{"formula": "monoclinic AlAgGe2O6", "sg": "C2/c", "xc": "r²SCAN", "vibrational entropy (50 K) [J/(mol K)]": 26, "vibrational entropy (100 K) [J/(mol K)]": 69, "vibrational entropy (200 K) [J/(mol K)]": 149, "vibrational entropy (298 K) [J/(mol K)]": 214, "vibrational entropy (600 K) [J/(mol K)]": 358, "vibrational entropy (1000 K) [J/(mol K)]": 477}
{"formula": "orthorhombic Y4CCl6", "sg": "Pbam", "xc": "r2SCAN+rVV10", "energy above hull [meV/atom]": 0.0, "cohesive energy [eV/atom]": 5.19, "states at Fermi level [per eV per atom]": 0.31, "unenhanced Sommerfeld coefficient [mJ/(mol K²)]": 7.9, "density [g/cm³]": 3.28}
{"formula": "tetragonal InCa2Ge2", "sg": "P4/mbm", "xc": "r²SCAN", "energy above hull [meV/atom]": 28, "cohesive energy [eV/atom]": 3.49, "states at Fermi level [per eV per atom]": 0.39, "unenhanced Sommerfeld coefficient [mJ/(mol K²)]": 4.65, "density [g/cm³]": 4.71}
{"formula": "monoclinic Al4InN5", "sg": "P21", "xc": "r2SCAN+rVV10, quasi-harmonic to first order, at constant pressure, with the electrons' part, if any", "heat capacity at constant pressure at 300 K by r2SCAN [J/(mol K)]": 160}
{"formula": "HfTiNb", "sg": "C2/m", "xc": "r²SCAN", "energy above hull [meV/atom]": 64, "cohesive energy [eV/atom]": 5.77, "states at Fermi level [per eV per atom]": 1.20, "unenhanced Sommerfeld coefficient [mJ/(mol K²)]": 8.49, "density [g/cm³]": 9.20, "formation energy with spin-orbit coupling [eV/atom]": 0.051}
{"formula": "hexagonal VSe2", "sg": "P63mc", "case": "constrained to the TaSe2 lattice", "xc": "PBEsol+DMFT", "electronic heat capacity coefficient γ [mJ/(mol K²)]": 18.600}
{"formula": "γ'-MoC", "xc": "PBEsol+DMFT", "electronic heat capacity coefficient γ [mJ/(mol K²)]": 1.518, "measured": "MoC (phase not stated): Sommerfeld coefficient = 4.4 mJ/(mol K²) (nearly stoichiometric, composition closest to 1:1)"}
{"formula": "silicon magnesium oxynitride glass (Si0.87Mg0.13O0.877N0.662)", "xc": "r2SCAN+rVV10", "remark": "a learned potential made the glass", "vibrational entropy at 300 K [k_B per atom]": 1.48, "zero-point energy [meV/atom]": 105}
{"formula": "tetragonal Cu3WTi4", "sg": "P4/mmm", "case": "under biaxial strain of -4.5% in the (100) plane", "xc": "PBEsol+DMFT", "electronic heat capacity coefficient γ [mJ/(mol K²)]": 36.152}
{"formula": "cubic Laves phase Ni2Ca", "xc": "r²SCAN", "energy above hull [meV/atom]": 0.0, "cohesive energy [eV/atom]": 3.92, "states at Fermi level [per eV per atom]": 0.74, "unenhanced Sommerfeld coefficient [mJ/(mol K²)]": 5.22, "density [g/cm³]": 5.80, "measured": "Sommerfeld coefficient = 18 mJ/(mol K²) (by relaxation calorimetry, on a single crystal)"}
{"formula": "monoclinic W7RuS16", "sg": "Cm", "xc": "r2SCAN+rVV10, harmonic", "remark": "relaxed again to a volume 8% larger than its try's", "ratio of the lowest phonon gap's upper edge to its lower (1 if there is no gap) by r2SCAN": 1.18, "zero-point energy by r2SCAN [meV per atom]": 51.8, "vibrational entropy at 298 K by r2SCAN [J/(mol K)]": 547}
{"formula": "cubic Ta4H3", "sg": "I-43d", "xc": "r2SCAN, harmonic, at constant volume", "harmonic heat capacity at 298 K by r2SCAN [J/(mol K)]": 101.5}
{"formula": "cubic Be3Mo", "sg": "Pm-3m", "xc": "r2SCAN, harmonic", "ratio of the lowest phonon gap's upper edge to its lower (1 if there is no gap) by r2SCAN": 1.14, "zero-point energy by r2SCAN [meV per atom]": 80.2, "vibrational entropy at 298 K by r2SCAN [J/(mol K)]": 52.4}
{"formula": "orthorhombic Al2CaSr", "sg": "Cmcm", "xc": "r²SCAN", "energy above hull [meV/atom]": 60, "cohesive energy [eV/atom]": 2.98, "states at Fermi level [per eV per atom]": 0.41, "unenhanced Sommerfeld coefficient [mJ/(mol K²)]": 3.84, "density [g/cm³]": 2.17}
{"formula": "LaMg5Cu2", "sg": "Immm", "xc": "r²SCAN", "energy above hull [meV/atom]": 25, "cohesive energy [eV/atom]": 2.64, "states at Fermi level [per eV per atom]": 0.56, "unenhanced Sommerfeld coefficient [mJ/(mol K²)]": 10.64, "density [g/cm³]": 3.70}
{"formula": "triclinic V2MnTeO7", "sg": "P-1", "xc": "r2SCAN+U", "vibrational entropy (50 K) [J/(mol K)]": 13, "vibrational entropy (100 K) [J/(mol K)]": 51, "vibrational entropy (200 K) [J/(mol K)]": 135, "vibrational entropy (298 K) [J/(mol K)]": 209, "vibrational entropy (600 K) [J/(mol K)]": 371, "vibrational entropy (1000 K) [J/(mol K)]": 504}
{"formula": "hexagonal Ir3AcGe2", "sg": "P6/mmm", "xc": "r²SCAN", "energy above hull [meV/atom]": 0.0, "cohesive energy [eV/atom]": 6.14, "states at Fermi level [per eV per atom]": 0.22, "unenhanced Sommerfeld coefficient [mJ/(mol K²)]": 3.06, "density [g/cm³]": 14.43, "formation energy with spin-orbit coupling [eV/atom]": -0.670}
{"formula": "MgPd6Ag3", "sg": "P21/m", "xc": "r²SCAN", "energy above hull [meV/atom]": 21, "cohesive energy [eV/atom]": 3.71, "states at Fermi level [per eV per atom]": 0.49, "unenhanced Sommerfeld coefficient [mJ/(mol K²)]": 11.6, "density [g/cm³]": 10.44}
{"formula": "tetragonal NiAu5P", "sg": "P4/mmm", "xc": "PBEsol+DMFT", "remark": "doubtful: differences from other cells or methods may come from unequal k-meshes, smearings or other settings", "electronic heat capacity coefficient γ [mJ/(mol K²)]": 17.990}
{"formula": "hexagonal Rh6WNb", "sg": "P-6m2", "xc": "r²SCAN", "energy above hull [meV/atom]": 0.0, "cohesive energy [eV/atom]": 6.31, "states at Fermi level [per eV per atom]": 0.61, "unenhanced Sommerfeld coefficient [mJ/(mol K²)]": 11.52, "density [g/cm³]": 13.04, "formation energy with spin-orbit coupling [eV/atom]": -0.426}
{"formula": "corundum-type Ti2O3", "xc": "PBEsol+DMFT", "electronic heat capacity coefficient γ [mJ/(mol K²)]": 7.020}
{"formula": "orthorhombic MoAs2", "sg": "Cmc21", "case": "under biaxial strain of -1% in the (001) plane", "xc": "PBEsol+DMFT", "electronic heat capacity coefficient γ [mJ/(mol K²)]": 1.596}
{"formula": "hexagonal Ru12La2As7", "sg": "P-6", "xc": "r²SCAN", "energy above hull [meV/atom]": 47, "cohesive energy [eV/atom]": 5.39, "states at Fermi level [per eV per atom]": 0.45, "unenhanced Sommerfeld coefficient [mJ/(mol K²)]": 22.3, "density [g/cm³]": 10.03}
{"formula": "Co3Zn", "sg": "P4/mmm", "case": "(110) surface, 5.3 Å film", "xc": "PBEsol+DMFT", "electronic heat capacity coefficient γ [mJ/(mol K²)]": 91.68}